Simulation summary

At the r2SCAN+rVV10 level, Tl2CaThSe4 [P2/m] shows an energy above the ground-state hull of 18 meV atom⁻¹, a crystal binding energy relative to isolated atoms of 4.52 eV per atom, a density of 6.86 g/cm³ and an E_form (SOC) of -1.477 eV per atom. According to r2SCAN+rVV10, Tl3Nd2YTe6 [C2/m] (remark: 4f levels left out) has an energy above the ground-state hull of 2 meV atom⁻¹, a density of 6.89 g/cm³ and an E_form (SOC) of -1.212 eV per atom. According to r2SCAN+rVV10, LaBi3O4Br4 [Amm2] has an energy above the ground-state hull of 4 meV atom⁻¹, a crystal binding energy relative to isolated atoms of 4.23 eV per atom, a density of 7.56 g/cm³ and an E_form (SOC) of -1.686 eV per atom. At the r2SCAN+rVV10 level, Na4HgSe3 [Cc] shows an energy above the ground-state hull of 52 meV atom⁻¹, a crystal binding energy relative to isolated atoms of 2.64 eV per atom, a density of 3.94 g/cm³ and an E_form (SOC) of -0.974 eV per atom. At the r2SCAN meta-GGA level, CuMg2(PO4)2 [P-1] shows an energy above the ground-state hull of 0.0 meV atom⁻¹, a crystal binding energy relative to isolated atoms of 5.30 eV per atom and a density of 3.50 g/cm³. According to r2SCAN+rVV10, LaYTe3 [Cmcm] has an energy above the ground-state hull of 5 meV atom⁻¹, a crystal binding energy relative to isolated atoms of 5.00 eV per atom, a density of 6.03 g/cm³ and an E_form (SOC) of -1.774 eV per atom. According to r2SCAN+rVV10, KNa3Tl2I6 [C2/m] has an energy above the ground-state hull of 15 meV atom⁻¹, a crystal binding energy relative to isolated atoms of 2.72 eV per atom, a density of 4.73 g/cm³ and an E_form (SOC) of -1.207 eV per atom. According to r2SCAN meta-GGA, Sr3Ce2ThN6 [C2/m] has an energy above the ground-state hull of 3 meV atom⁻¹, a crystal binding energy relative to isolated atoms of 5.44 eV per atom, a density of 6.78 g/cm³ and an E_form (SOC) of -1.446 eV per atom. According to r2SCAN+U, Ba2UNpO6 [P-1] has an energy above the ground-state hull of 0.0 meV atom⁻¹ and a density of 8.16 g/cm³. At the r2SCAN meta-GGA level, SrLaAuS3 [Cmcm] shows an energy above the ground-state hull of 77 meV atom⁻¹, a crystal binding energy relative to isolated atoms of 4.83 eV per atom, a density of 5.82 g/cm³ and an E_form (SOC) of -1.825 eV per atom. At the r2SCAN+rVV10 level, SrGa2UCl8 [P2/m] shows an energy above the ground-state hull of 156 meV atom⁻¹, a crystal binding energy relative to isolated atoms of 3.88 eV per atom, a density of 3.37 g/cm³ and an E_form (SOC) of -1.845 eV per atom. According to r2SCAN meta-GGA, WO3 [P6_3/mcm] has an energy above the ground-state hull of 15 meV atom⁻¹, a crystal binding energy relative to isolated atoms of 6.42 eV per atom, a density of 6.40 g/cm³ and an E_form (SOC) of -2.283 eV per atom. Measurements on WO3 (P21/c) find a cohesive energy of 2439.8 kJ/mol (standard enthalpy of atomisation at 298 K), a density of 7.16 g/cm³ and a formation enthalpy of -842.9 kJ/mol. At the r2SCAN+U level, KFeGaF6 [C2/c] shows an energy above the ground-state hull of 14 meV atom⁻¹ and a density of 3.33 g/cm³. At the r2SCAN+rVV10 level, Tl3Y3HfS8 [R-3m] shows an energy above the ground-state hull of 8 meV atom⁻¹, a crystal binding energy relative to isolated atoms of 5.17 eV per atom, a density of 5.48 g/cm³ and an E_form (SOC) of -1.710 eV per atom. At the r2SCAN+rVV10 level, CsTl2OsCl8 [P2/m] shows an energy above the ground-state hull of 97 meV atom⁻¹, a crystal binding energy relative to isolated atoms of 3.18 eV per atom, a density of 4.71 g/cm³ and an E_form (SOC) of -1.110 eV per atom. According to r2SCAN+rVV10, Rb2BaCd2Se4 [C2/m] has an energy above the ground-state hull of 17 meV atom⁻¹, a crystal binding energy relative to isolated atoms of 3.28 eV per atom and a density of 4.76 g/cm³. According to r2SCAN meta-GGA, Y2O(CN2)2 [C2/c] has an energy above the ground-state hull of 46 meV atom⁻¹, a crystal binding energy relative to isolated atoms of 6.51 eV per atom and a density of 4.27 g/cm³. According to r2SCAN+rVV10, C14H12Br2O6Zn [C2/c] has an energy above the ground-state hull of 201 meV atom⁻¹, a crystal binding energy relative to isolated atoms of 4.94 eV per atom and a density of 2.21 g/cm³. At the r2SCAN meta-GGA level, CsBiCr2O8 [C2/m] shows an energy above the ground-state hull of 0.0 meV atom⁻¹, a crystal binding energy relative to isolated atoms of 4.57 eV per atom, a density of 4.13 g/cm³ and an E_form (SOC) of -1.800 eV per atom. At the r2SCAN+rVV10 level, CsPa2Br8 [P-1] shows an energy above the ground-state hull of 98 meV atom⁻¹, a crystal binding energy relative to isolated atoms of 4.08 eV per atom, a density of 4.68 g/cm³ and an E_form (SOC) of -1.676 eV per atom. According to r2SCAN+rVV10, PbHSe [P2_1/c] has an energy above the ground-state hull of 85 meV atom⁻¹, a crystal binding energy relative to isolated atoms of 3.08 eV per atom, a density of 5.87 g/cm³ and an E_form (SOC) of -0.299 eV per atom. At the r2SCAN+U level, Fe2GeO4 [I4_1/a] shows an energy above the ground-state hull of 0.0 meV atom⁻¹ and a density of 5.50 g/cm³. In experiments on Fe2GeO4 (brunogeierite, Fd-3m), the density is 5.51 g/cm³ (calculated from X-ray cell). According to r2SCAN+rVV10, CsPrCdTe3 [Cmcm] (remark: 4f levels left out) has an energy above the ground-state hull of 0.0 meV atom⁻¹, a density of 5.50 g/cm³ and an E_form (SOC) of -1.307 eV per atom. In experiments on CsPrCdTe3 (Cmcm), the density is 5.515 g/cm³ (orthorhombic, calculated from X-ray cell). According to r2SCAN+U, Rb3PbMn2F9 [P-3m1] has an energy above the ground-state hull of 25 meV atom⁻¹, a density of 4.78 g/cm³ and an E_form (SOC) of -2.885 eV per atom.